Computed values

formula & space group & system & functional & remark & result & measured \\
\hline
Li8CeO6 & R-3, No. 148 & neutral O vacancy defect (Vac(O)), 30-atom cell & PBEsol & - & calculated widest gap near the Fermi level 2.553 eV; calculated gap between filled and empty levels 0.000 eV & - \\
1T-SnSe2 & P-3m1, No. 164 & 2D slab, 2 layers & r2SCAN+rVV10 & - & surface ionization energy 6.27 eV & - \\
Sr2ScHO3 & I4mm & - & at 0 K, r2SCAN & - & largest clamped Pockels coefficient r 7.33 pm/V; largest clamped n³r over the permittivity along the field 2.01 pm/V; clamped n³r in the best direction 53.5 pm/V & - \\
AcAuBi2 & P4/nmm & - & r2SCAN+rVV10 & - & net magnetic moment 0.00 μB/atom & - \\
BaPtGe & P213 & - & r2SCAN+rVV10 & - & formation energy -1.01 eV/atom & - \\
CsCdScSe3 & Cmcm, No. 63 & - & r²SCAN & - & electronic permittivity 5.73 & - \\
ordered Sn0.125Si0.875 & I-42m, No. 121 & - & GW (G0W0@PBE) & - & calculated smallest direct gap 1.065 eV & - \\
alpha-Sn & Fd-3m & at 2 GPa & PBE & without LO-TO splitting & highest zone-center phonon frequency 186 cm-1 & Sn (alpha-Sn, diamond structure, Fd-3m): highest zone-centre phonon = 197 cm⁻¹ (film, Raman spectroscopy) \\
C15 CaIr2 & Fd-3m, No. 227 & - & LDA & - & density of states within about 0.2 eV of the Fermi level 0.963 states/eV per atom & - \\
Al2ScInN4 & R-3m, No. 166 & - & PBEsol & - & lowest optical phonon at the zone centre (negative if imaginary) 115.8 cm⁻¹; mean electronic relative permittivity 7.652; mean lattice thermal conductivity at 300 K 11.11 W/(m K); lattice thermal conductivity across the c axis at 300 K 13.23 W/(m K); lattice thermal conductivity along the c axis at 300 K 6.862 W/(m K); mean lattice thermal conductivity at 300 K with a single isotope of each element 11.12 W/(m K) & - \\
ordered PbS0.5Se0.5 & R-3m, No. 166 & - & LDA & - & lowest optical phonon at the zone centre (negative if imaginary) 59.44 cm⁻¹ & - \\
Li2CN2 & I4/mmm, No. 139 & +3% biaxial strain in the (001) plane & PBEsol & - & longitudinal speed of sound in a polycrystal 6.608 km/s; transverse speed of sound in a polycrystal 3.162 km/s; elastic Debye temperature 461.1 K & - \\
Ta3TiC4 & Pm-3m, No. 221 & - & PBEsol & - & volume 10.7 Å³/atom & - \\
NbRh2Zn & Fm-3m & - & PBE & - & density 10.10 g/cm³; energy above competing phases -50 meV/atom; cohesive energy 5.36 eV/atom; states at Fermi level 0.80 per eV per atom & - \\
Ge5B2O13 & C2 & - & PBE & - & formation energy -1.75 eV/atom & - \\
TlCaCl3 & Pm-3m, No. 221 & - & r²SCAN & - & volume 30.4 Å³/atom & - \\
AgScTe2 & R-3m, No. 166 & - & r²SCAN & - & density 6.30 g/cm³; energy above competing phases 63 meV/atom; cohesive energy 3.73 eV/atom & - \\
H2IBrO2 & P-1 & - & PBE+D3 & - & volume 19.6 Å³/atom & - \\
ordered Sc0.5Al0.5N & P4/mmm, No. 123 & - & LDA & - & shear modulus (Hill average) 187.0 GPa; Young's modulus (Hill average) 445.7 GPa; highest zone-centre vibration of the computed cell 647.2 cm⁻¹; energy of mixing from ScN and AlN in the Fm-3m structure 195.4 meV/atom; Poisson's ratio (Hill average) 0.192; longitudinal speed of sound in a polycrystal 10.72 km/s & - \\
CaGa4 & I4/mmm, No. 139 & - & r²SCAN & - & net magnetic moment 0.00 μB/atom & - \\
SbBO3 & P21/c, No. 14 & no spin & r²SCAN & - & density 4.07 g/cm³; cohesive energy 5.36 eV/atom & - \\
ThCo2Be2 & I4/mmm, No. 139 & - & the learned potential PET-OMATPES & - & height above the crystal of the lowest other structure found, in a learned potential at its own relaxed structures 42 meV per atom & - \\
TlIF4 & I4/mcm, No. 140 & - & HSE06 & - & static dielectric constant 13.4 & - \\
Os & P63/mmc, No. 194 & -1.6% biaxial strain in the (0001) plane & optB86b-vdW & - & resistivity times mean free path, ρλ (in the basal plane) 6.165 10⁻¹⁶ Ω m²; resistivity times mean free path, ρλ (along c) 4.249 10⁻¹⁶ Ω m²; energy relative to the unstrained cell 21.77 meV/atom; mean in-plane stress, positive in tension -16.06 GPa & - \\